1. A15 PtV3, Co_V defect, 1 of 24 replaced: r²SCAN substitution energy 0.78 eV
2. Zn2GaCr3Te8 (space group R-3m), (10-11) surface, ending in half a plane of Cr over Zn: r2SCAN+rVV10 Δz of surface Cr (positive away from the slab center) -0.28 Å
3. CrO6TiY2 (space group P21/c): r2SCAN+U mean Cr spin magnetic moment including the spin polarization it induces 3 Bohr magnetons, mean Ti spin magnetic moment including the spin polarization it induces 1 Bohr magnetons
4. CdI2-type SiS2 (space group P-3m1): vdW-DF-cx calculated difference between the minimum direct gap and the fundamental band gap of the freestanding monolayer 0.63 eV, ionisation energy of a free-standing layer 6.50 eV, vacuum level difference across the freestanding monolayer 0.00 eV, calculated Eg(monolayer) − Eg(bulk) 0.07 eV, isolated-layer net areal moment density m/A 0 μB per nm²
5. interface between W5Si3 and Si(111), with Ag segregation: r²SCAN γ_int 1.45 J/m2
6. Eu2ZnGe2OS6 (space group P-421m): HSEsol atomic volume 22.1 A^3/atom
7. PTeS3 (space group P21/c): r2SCAN+rVV10 distance to the convex hull 65 meV/atom, E_coh 3.14 eV/atom, volumetric mass density 3.19 g/cc, formation energy per atom including spin-orbit coupling -0.089 eV/atom
8. MgTiZn4 (space group Pmmm): r²SCAN C44 56.2 GPa, C55 46.0 GPa, C66 47.5 GPa
9. HfRhPdIn (space group F-43m): r²SCAN position of the reflectivity dip 600 nm, dip reflectivity R_dip 31 %
10. HMo3V2 (space group I-4m2): GGA-PBEsol E_f -0.13 eV/atom
11. ordered Cd0.5Zn0.5Se (space group Pmn21), In_Cd defect: DD-RSH-CAM E(+/0) - E_VBM 2.39 eV, E_CBM - E(+/0) 0.02 eV
12. BiClTe (space group P63mc): GGA-PBEsol E_f -0.60 eV/atom [experiment: formation enthalpy = -165.2 kJ/mol, or -0.5709 eV/atom (298 K, from decomposition vapour pressure data)]